- Pd14AuAl (Amm2, orthorhombic): r²SCAN ΔEf -0.15 eV atom⁻¹
- LiNi2Si (Fm-3m): PBEsol ΔEf -0.54 eV atom⁻¹
- YLuGa2Te6 (Cm, monoclinic): r2SCAN+D3(BJ) ΔEf -0.98 eV atom⁻¹
- Y2RhIrGe2 (Pmc21, orthorhombic): r²SCAN ΔEf -1.04 eV atom⁻¹
- YxSc1−xNi4As2 (x = 0.25) (P42/mnm, tetragonal), statistically disordered mixed crystal: r²SCAN ΔEf -0.62 eV atom⁻¹
- ScAu (Pm-3m): optB86b-vdW ΔEf -0.85 eV atom⁻¹ [measured: formation enthalpy -152 kJ/mol]
- Sr-åkermanite (Sr2MgSi2O7) (P-421m): PBE+D3 ΔEf -3.06 eV atom⁻¹ [measured: formation enthalpy -921.74 kcal/mol, or -3.3309 eV/atom (298 K)]
- ScZrCo (Cm, monoclinic): r²SCAN ΔEf -0.11 eV atom⁻¹
- Li16Ta15PO48 (Cm, monoclinic): r2SCANh ΔEf -2.78 eV atom⁻¹
- MgRuRhSn (F-43m): r²SCAN ΔEf -0.44 eV atom⁻¹
- Ti2NbAl9 (C2/m, monoclinic): LDA (remark: doubtful: it includes the strain energy of another functional's geometry) ΔEf -0.42 eV atom⁻¹
- CsCuHfTe3 (P21/m): r2SCAN+rVV10 ΔEf -0.93 eV atom⁻¹
- InGaAl2Sb4 (P-42m, tetragonal): r²SCAN ΔEf -0.24 eV atom⁻¹
- TaNbCN (R-3m, rhombohedral): AM05 (remark: doubtful: it includes the strain energy of another functional's geometry) ΔEf -1.00 eV atom⁻¹
- Ti4C2PS (P-6m2, hexagonal): r²SCAN ΔEf -1.28 eV atom⁻¹
- Tl3BiSc2Te6 (C2/m, monoclinic): r2SCAN+rVV10 ΔEf -0.83 eV atom⁻¹
- Cd4Hg2Se2Te3S (C2, monoclinic): r2SCAN+D3(BJ) ΔEf -0.47 eV atom⁻¹
- ordered Ge0.5Si0.5 (P21, monoclinic): r²SCAN ΔEf 0.01 eV atom⁻¹
- MgPb4S5 (R-3m): PBEsol ΔEf -0.70 eV atom⁻¹
- CuAlGe (F-43m, cubic): r²SCAN ΔEf 0.06 eV atom⁻¹
- Ce2UTaN6 (P21/c, monoclinic): r²SCAN ΔEf -1.58 eV atom⁻¹
- ReFe2Al (F-43m): SevenNet-0 (machine-learned potential) ΔEf -0.13 eV atom⁻¹
- CaBi2O4 (C2/c): r²SCAN ΔEf -1.88 eV atom⁻¹
- Ga5AlSb4As2 (P3m1): r²SCAN ΔEf -0.16 eV atom⁻¹